## full-Heusler AlCo2Mn, +1.5% biaxial strain in the (001) plane
PBEsol+SOC results
magnetic moment: 1.00 μB per atom
experiment: unstrained AlCo2Mn (Fm-3m): saturation moment per atom = 1.002 μB (polycrystal, 4.2 K, magnetisation at 70 kOe)

## Al7Cu4Mg3 in #12
r2SCAN meta-GGA results
volume: 16.1 Å³ per atom

## C11H13N2O5PZn in #4
r2SCAN+rVV10 results
theoretical band gap: 3.51 eV

## zinc-blende indium bismuthide
r2SCAN+rVV10 results
bulk over shear modulus: 2.34
longitudinal sound speed: 2.91 km/s
transverse sound speed: 1.52 km/s
mean sound speed: 1.70 km/s
Debye temperature: 151 K
minimum lattice thermal conductivity: 0.29 W/(m K)
experiment: InBi (P4/nmm): Debye temperature = 139.8 K (calorimetric, low-temperature specific heat)

## SrSi2O5 in Cmce
r2SCAN meta-GGA results
highest phonon frequency: 1124 cm-1
mean phonon frequency: 486 cm-1
Debye temperature of the mean phonon frequency: 932 K
widest phonon gap: 42 cm-1
zero point energy: 90.4 meV/atom
isochoric specific heat at 298 K: 0.575 J/(g K)

## ZnTe (zinc telluride)
r2SCAN+rVV10 and r2SCAN results
strongest Raman line: 181 cm-1
strongest Raman line percent of area: 100
mean electronic permittivity: 7.83
experiment: electronic permittivity = 7.28

## Cd3IrO6 in #206
r2SCAN meta-GGA results
density: 7.86 g/cm³
energy above competing phases: 52 meV/atom
cohesive energy: 3.76 eV/atom

## CaCoCuF7 in #15
HSE06 hybrid DFT results
theoretical band gap: 3.00 eV

## BiO4Ru in #15
r2SCAN meta-GGA results
bulk modulus: 104 GPa

## FeNi5 in #65
HSE06 hybrid DFT results
volume: 11.1 Å³ per atom

## Au9Ca3Sn2 in #71
r2SCAN meta-GGA results
absorption of a small sphere in water (400 to 700 nm): 25 μm²/μm³
absorption of a small sphere in water (700 to 1350 nm): 3.8 μm²/μm³

## Ir(001) on top of wurtzite-structured GaN(10−10)
r2SCAN+rVV10 with HSE06 band edges results
electron barrier: 1.66 eV
experiment: Ir on GaN: Schottky barrier for electrons = 0.69 eV

## Ca4ScSe5 in #139
r2SCAN+rVV10 results
absorption of a small sphere in water (400 to 700 nm): 0.93 μm²/μm³
absorption of a small sphere in water (700 to 1350 nm): 9.3 μm²/μm³

## AuEr in #63
r2SCAN meta-GGA results
absorption of a small sphere in water (400 to 700 nm): 31 μm²/μm³
absorption of a small sphere in water (700 to 1350 nm): 4.6 μm²/μm³

## olivine-type Ca2Se4Si, V_{Se}, site 8d at 0.17 0.54 0.26
r2SCAN+rVV10 with HSE06 band edges results
remark: further charges may be stable
zero phonon line (electron capture at charge +1): 2.16 eV
relaxation energy (electron capture at charge +1): 0.95 eV
mean phonon energy (electron capture at charge +1): 31 meV
lower bound on the Huang Rhys factor (electron capture at charge +1): 31.1
classical barrier to nonradiative capture (electron capture at charge +1): 0.38 eV
emission peak if radiative (electron capture at charge +1): 1.20 eV

## Gd2S3-type yttrium oxide
r2SCAN meta-GGA results
volume: 12.8 Å³ per atom
experiment: Y2O3 (Ia-3): volume = 14.89 Å³/atom (diffraction)

## t-HfO2(001)/triclinic Ca2V2O7(101) junction
r2SCAN+rVV10 results
work of separation: 0.82 J/m²
shortest distance across: 1.86 Å
interface dipole: 1.68 eV

## ordered In0.75Al0.25As in #215, As_{In}, in the growth that favours it most
r2SCAN+rVV10 with HSE06 band edges results
formation energy with Fermi level at valence band top (charge +2): 0.40 eV
formation energy with Fermi level at valence band top (charge +1): 0.74 eV
formation energy with Fermi level at valence band top (charge 0): 1.48 eV
formation energy with Fermi level at valence band top (charge -1): 3.20 eV

## GeNa2O6Te in #163
HSE06 hybrid DFT results
electronic permittivity: 2.99
refractive index: 1.73
birefringence: 0.197
reflectance below the gap: 0.071
electronic polarisability: 11.4 Å³ per formula unit

## ordered Cs1.5Rb0.5Te in #115, +1.5% biaxial strain in the (001) plane
DFT-LDA results
theoretical smallest direct gap: 1.731 eV

## bilayer with Mo0.25W0.75Te2 on top of ZrS2
r2SCAN+rVV10 results
remark: unreliable, as it has next to no gap
binding energy: 15.91 meV/Å²
spacing: 3.589 Å
interface dipole: -0.298 eV

## Ba2PbSrTe4 in #10
vdW-DF3-opt1 results
remark: doubtful
electron effective mass: 0.39 electron masses

## alpha-cesium tetraiodocadmate in #11
r2SCAN+rVV10 results
electron mass (along b): 0.37 m_e
electron mass (at 17° from [101]): 0.45 m_e
electron mass (at 3° from [10−1]): 0.68 m_e

## NiPt2Zn8 in #71
r2SCAN meta-GGA results
theoretical band gap with spin-orbit coupling: 0.00 eV

## Ca3LaMg4 in #123
mBEEF results
density of states within about 0.4 eV of the Fermi level: 0.882 states/eV per atom

## Ca2SiZn3 in #69
r2SCAN meta-GGA results
plasma frequency: 3.39 eV
rms Fermi velocity: 4.19 ×10⁵ m/s
resistivity times mean free path: 20.0 ×10⁻¹⁶ Ω m²
lowest plasma frequency: 3.21 eV
highest plasma frequency: 3.52 eV
resistivity times mean free path along best axis: 18.1 ×10⁻¹⁶ Ω m²

## C4Sc2TaW in #10
r2SCAN meta-GGA results
interband ε2 (0.5 eV): 15
interband ε2 (0.75 eV): 12
interband ε2 (1 eV): 9.4
interband ε2 (1.25 eV): 9.6
interband ε2 (1.5 eV): 11
interband ε2 (2 eV): 17

## Al2Cs3F9 in #194
r2SCAN meta-GGA results
bulk modulus: 26 GPa

## Pt2S2Se4Ta in #156, +2% uniaxial strain along [11-20]
r2SCAN+D3(BJ) results
mean transverse strain: -0.782 %

## ordered AgTe0.5S1.5 in #9
r2SCAN meta-GGA results
bulk modulus: 30 GPa

## NdP3O9 (neodymium metaphosphate) in #20
r2SCAN meta-GGA results
remark: 4f levels left out
energy above hull: 0.0 meV/atom
density: 3.61 g/cm³

## EuMn7O12 in #204
r2SCAN+U results
magnetic moment: 1.70 μB per atom